Computed values

Crystal, Space group, System, Functional, Result, measured
rhombohedral TlNO3, R3m, -, SevenNet-0 (machine-learned potential), volume 18.1 Å³ per atom, "TlNO3 (Pnma): volume = 15.61 Å³/atom (300 K, diffraction)"
tetragonal Pd6ZnBi intermetallic, P4/mmm, -, DFT (r2SCAN), shear modulus 39.3 GPa; Young's modulus 109 GPa; Poisson ratio 0.38; density 12 g/cm³; hydrostatic bulk modulus 156 GPa; universal anisotropy index 1.5, -
monoclinic Mn3O5F, C2/m, -, r2SCAN+U, shear modulus 95.1 GPa; Young's modulus 247 GPa; Poisson ratio 0.30; density 4.96 g/cm³; hydrostatic bulk modulus 203 GPa; universal anisotropy index 1.6, -
orthorhombic Te6O11Br2, Cmcm, -, r2SCAN+rVV10, nearest neighbours (Te–O) 1.90 Å; nearest neighbours (Te–Br) 3.11 Å, -
2H-AgAlO2, -, -, DFT (r2SCAN), energy above hull 0.0 meV/atom; cohesive energy 5.22 eV/atom; density 6.29 g/cm³, -
cubic manganese cobalt boride Mn2Co21B6(100) surface, Fm-3m, terminated by half a plane of Mn over B, DFT (r2SCAN), tensile surface stress averaged over directions 1.5 N/m, -
trigonal WV2S2Se4, P3m1, ferromagnetically ordered, SCAN+rVV10, largest spin moment on one atom 1.112 μB, -
CsCrGeTe3, P21/m, -, r2SCAN+rVV10, "electrons per atom (filled shells, Cs 5p) 6.0; band centre from the valence band top (filled shells, Cs 5p) -9.37 eV; electrons per atom (filled shells, Cr 3d) 4.8; band centre from the valence band top (filled shells, Cr 3d) -2.16 eV; electrons per atom (filled shells, Ge 4s) 1.7; band centre from the valence band top (filled shells, Ge 4s) -7.92 eV", -
cubic zirconium zinc boride Zr6Zn23B, Fm-3m, -, DFT (r2SCAN), field gradient Vzz (Zr) -0.84 ×10²¹ V/m²; field gradient's asymmetry (Zr) 0.00; quadrupole coupling size (Zr) 3.59 MHz; highest NQR line (Zr) 1.08 MHz; field gradient Vzz (B) 0.00 ×10²¹ V/m², -
La6P2TeSe3, C2/m, -, r2SCAN+rVV10, interband ε2 (0.5 eV) 48; interband ε2 (0.75 eV) 10; interband ε2 (1 eV) 3.8; interband ε2 (1.25 eV) 2.0; interband ε2 (1.5 eV) 1.3; interband ε2 (2 eV) 1.3, -
monoclinic BaAuSbSe3, P21/m, "point defect Mg_Sb, 1 out of 4", DFT (r2SCAN), density of states within about 0.4 eV of the Fermi level 0.053 states/eV per atom, -
monoclinic strontium indium niobium oxide SrInNbO5, C2/c, -, r2SCAN + SOC, valence spin splitting 0.00 meV; valence spin splitting coefficient α 0.00 eV Å; conduction spin splitting 0.00 meV; conduction spin splitting coefficient α 0.00 eV Å, -